Simulation summary

Within r²SCAN+rVV10, P21/m ZrTe3(001) on Pa-3 FeS2(100) (remark: this method failed a lab check: work of separation) is found to have a W_sep of 0.49 J m⁻². Within HISS, MgRuGa in I4mm is found to have a second-order elastic constant C13 of 51.40 GPa, a second-order elastic constant C33 of 87.78 GPa, a second-order elastic constant C44 of 75.75 GPa, a Poisson's ratio (Voigt–Reuss–Hill average) of 0.193, an isotropic aggregate V_P of 5.069 km/s and a polycrystalline transverse sound velocity of 3.126 km/s. Within r²SCAN+rVV10, Mg2InBi in #123 is found to have a DOS at E_F of 0.32 per eV per atom. VSbSe3 in Pnma (at 600 K) was studied in r²SCAN+rVV10, where its lattice thermal conductivity (k_L) equals 1.3 W/(m·K), its κ_lat without phonon-isotope scattering equals 1.3 W/(m·K), its lattice contribution to the thermal conductivity with 100 nm grains equals 1.1 W/(m·K), its thermal diffusivity due to phonons equals 0.77 mm²/s, its isochoric heat capacity Cv equals 1.72 MJ/(m³ K) and its anharmonic phonon linewidth as a percentage of phonon frequency (weighted by heat capacity) equals 2.9. Within r²SCAN+U, ZnMn2GaO6 in #1 (calculated at 600 K) is found to have a frequency at 50% cumulative lattice thermal conductivity of 69 cm⁻¹ and a frequency at 90% cumulative lattice thermal conductivity of 210 cm⁻¹. In the lab, Na3Sb (P63/mmc) shows a volume of 29.48 Å³/atom (diffraction). cubic Na3Sb in Fm-3m was studied in DFT (LDA), where its volume per atom equals 24.4 Å3/atom. Within r²SCAN+rVV10, amorphous LaTeOx (La:Te = 45:55) (remark: a learned potential made the glass) is found to have an electronic dielectric constant ε_el of 4.04 and a static relative permittivity of 19.5. The S_{N}–Ca_{Al} complex in AlN was studied in hybrid DFT (HSE06), where its magnetic moment (q = +2) equals 2 μ_B, its magnetic moment (q = +1) equals 1 μ_B and its magnetic moment (q = 0) equals 0 μ_B.